EAM (force field) run on Ta₂Co [I4/mcm, tetragonal], ε_biax = +1% in the (110) plane (remark: without LO-TO splitting) finished: top optical phonon = 294 cm⁻¹
DFT (r2SCAN) run on Ca₂CrRe₂O₁₂ [Pba2, orthorhombic] finished: shear modulus = 20 GPa, Young's modulus = 50 GPa
DFT (r2SCAN) run on Ca5AuPb4 [P4/mmm] finished: permittivity at 633 nm (ε1) = -8.7, permittivity at 633 nm (ε2) = 8.0
DFT (r2SCAN) run on PtS [P4₂/m, tetragonal], absolute temperature 600 K finished: lattice thermal conductivity within one 100 nm grain (a) = 7.7 W/(m K), lattice thermal conductivity within one 100 nm grain (b) = 7.7 W/(m K), lattice thermal conductivity within one 100 nm grain (c) = 6.9 W/(m K)
r2SCAN+U run on BiCr₂TiO₈ [Cmmm, orthorhombic] finished: magnetisation = 0.45 T, spin polarisation at Fermi level = 100 %
DFT (r2SCAN) run on ScTi2NbN4 [P2/m] finished: electrons per atom (filled shells, N 2p) = 4.2, band centre from the Fermi level (filled shells, N 2p) = -5.38 eV
DFT (r2SCAN) run on Y₄PdIn₁₂ [Im-3m, cubic] finished: absorption of a small sphere in water (400 to 700 nm) = 13 μm²/μm³, absorption of a small sphere in water (700 to 1350 nm) = 3.6 μm²/μm³
r2SCAN+rVV10 run on Ce₄O₄I₃Br [P4mm, tetragonal] finished: mean Bader basin volume (Ce) = 19.2 Å³, mean Bader basin volume (O) = 12.9 Å³, mean Bader basin volume (I) = 43.7 Å³, mean Bader basin volume (Br) = 34.2 Å³
DFT (PBEsol) run on ZrTiNi2Si2 [P-4m2] (remark: doubtful) finished: static permittivity = 27.4
hybrid DFT (HSE06) run on Cu₃Ga₂(SeO₃)₆ [P2₁/c, monoclinic], (010) facet, outermost layer half a layer of O, subsurface Se (out of Se₂O), O, O (out of 4 O), 2 Ga (out of CuGa₂) and 4 O, from the bulk band edges finished: surface electron affinity = 4.67 eV
DFT (r2SCAN) run on cubic AlP, crystal structure from r2SCAN with D4 dispersion finished: electronic permittivity = 7.32 [experiment: electronic permittivity = 7.5 (zinc-blende)]
r2SCAN+rVV10 run on chromium(100)/copper indium telluride (001) junction finished: shortest distance across = 2.55 Å, interface dipole = -1.24 eV
DFT (r2SCAN) run on Cs₄PbU₃O₁₂ [Im-3m, cubic] finished: electrons per atom (filled shells, U 6d) = 1.8, band centre from the valence band top (filled shells, U 6d) = -2.95 eV, electrons per atom (filled shells, U 5f) = 2.5, band centre from the valence band top (filled shells, U 5f) = -1.73 eV, electrons per atom (filled shells, O 2p) = 4.6, band centre from the valence band top (filled shells, O 2p) = -1.82 eV
hybrid DFT (HSE06) run on Te2SO7 [Pmn21], Tb on Te's site (remark: The perfect crystal gains by a distortion that a defect or a carrier set off in another calculation, so it is probably unstable at 0 K, and these numbers are for the undistorted form; 4f levels left out) finished: transition level above valence band (+1/-1) = 0.95 eV, transition level below conduction band (+1/-1) = 3.50 eV
vdW-DF3-opt1 run on BeZn₃SeTe₃ [Cm, monoclinic] finished: energy of formation = -0.43 eV per atom
DFT (r2SCAN) run on Hf2TiPt4Sb4 [I-42m] finished: rms displacement along one axis at 298 K (Hf) = 0.064 Å, rms displacement along one axis at 298 K (Ti) = 0.069 Å, rms displacement along one axis at 298 K (Pt) = 0.069 Å, rms displacement along one axis at 298 K (Sb) = 0.071 Å
r2SCAN+rVV10 and r2SCAN run on ZnTe [F-43m] finished: strongest Raman line = 181 cm-1, strongest Raman line percent of area = 100, mean electronic permittivity = 7.82 [experiment: electronic permittivity = 7.28]
DFT (r2SCAN) run on Mg₂CoNiGe₂ [Ibam, orthorhombic] finished: states at the Fermi level = 0.44 per eV per atom
hybrid DFT (HSE06) run on KFeO₃ [R3, rhombohedral] finished: theoretical smallest direct gap = 2.668 eV, largest spin moment on one atom = 2.778 μB
DFT (r2SCAN) run on VW₂Mo₅ [I4/mmm, tetragonal], (101) facet, outermost layer VWMo₂, subsurface WMo₃ and, on the other side, outermost layer WMo₃, subsurface VWMo₂ finished: mean surface energy = 3.17 J/m², mean tensile surface stress averaged over directions = 3.3 N/m
MACE-MPA-0 (machine-learned potential) run on SrCdO₂ [P4/mmm, tetragonal] finished: shear modulus (Hill average) = 57.08 GPa, Young's modulus (Hill average) = 143.5 GPa, elastic constant C11 = 169.9 GPa, elastic constant C12 = 66.29 GPa, elastic constant C13 = 57.39 GPa, elastic constant C33 = 183.8 GPa
HISS run on TaNb3Ni4 [I4mm] finished: theoretical band gap = 0.00 eV
DFT (r2SCAN) run on LaInS₃ [P2₁/m, monoclinic] finished: electron mass (along b) = 0.45 m_e, electron mass (at 3° from c) = 0.70 m_e, electron mass (at 3° from the normal to the bc plane) = 1.1 m_e
DFT (r2SCAN) run on Ba₆Zn₂P [P2₁/c, monoclinic] finished: magnetisation = 0.020 T, spin polarisation at Fermi level = -1 %